With r2SCAN+rVV10, we obtain for KTlNpCl₆ (P3̄1c) a net magnetization of 0.33 μ_B/atom. Calculations on Ta₂V₃Fe (R3̄m) with r²SCAN yield a net magnetization of 0.00 μ_B/atom. Calculations on Ti₃GaC (Cmmm) with r²SCAN yield a net magnetization of 0.00 μ_B/atom. Calculations on MoBr₃ (R3̄c) with BLYP (remark: not the ground state; doubtful: a missing or small moment may come from starting with too little spin, or none) yield a net magnetization of 0.00 μ_B/atom. With r2SCAN+rVV10, we obtain for AgInGe₂As₄ (I4̄) a net magnetization of 0.00 μ_B/atom. With r²SCAN, we obtain for CuZn₃O₃ (Pmm2) a net magnetization of 0.00 μ_B/atom. With r2SCAN+rVV10, we obtain for Ag₃Cu₃P₂S₈ (P1) a net magnetization of 0.00 μ_B/atom. With r²SCAN, we obtain for Hf₂SiN₄ (Pca2₁) a net magnetization of 0.00 μ_B/atom. Calculations on AlVMoO₇ (Pnma) with r2SCAN+U yield a net magnetization of 0.00 μ_B/atom. With r2SCAN+rVV10, we obtain for C₁₀H₁₂N₂NiO₆S₂ (P1̄) a net magnetization of 0.06 μ_B/atom. With r2SCAN+rVV10, we obtain for L21 Rh₂MnGe a net magnetization of 1.25 μ_B/atom. Experiment gives it a net moment of 1.16 μB/atom. With r2SCAN+U, we obtain for Co₂ScSbO₆ (R3) a net magnetization of 0.00 μ_B/atom. With r²SCAN, we obtain for PbCu₂O₂ (C2/c) a net magnetization of 0.00 μ_B/atom. With TPSSh, we obtain for beta1-K₂UF₆ a net magnetization of 0.22 μ_B/atom. With r2SCAN+U, we obtain for RbCr2HfO8 (C2/m) a net magnetization of 0.08 μ_B/atom. With r2SCAN+rVV10, we obtain for PuSn₄Te₅ (I4/mmm) a net magnetization of 0.58 μ_B/atom. Calculations on Zr₅VSb₂ (I4/mcm) with r²SCAN yield a net magnetization of 0.00 μ_B/atom. Calculations on Yb₂Cr₂C₃ (C2/m) with r²SCAN yield a net magnetization of 0.00 μ_B/atom. With r2SCAN+rVV10, we obtain for TaNbS₄ (P6̄m2) (remark: the magnetic order is undecided) a net magnetization of 0.25 μ_B/atom. Calculations on Ca2MnTa2O8 (C2/c) with r2SCAN+U yield a net magnetization of 0.00 μ_B/atom. Calculations on Eu₄Ir (I4₁/amd) with r²SCAN yield a net magnetization of 5.86 μ_B/atom. With PBEsol, we obtain for PdSn₂ (Fm3̄m) a net magnetization of 0.00 μ_B/atom. Calculations on CoPt₂Ni (P2/m) (ε_biax = +1.2% in the (001) plane) with LDA yield a net magnetization of 0.77 μ_B/atom. With HSE06, we obtain for Zn4PSeSBr (I-4) a net magnetization of 0.00 μ_B/atom.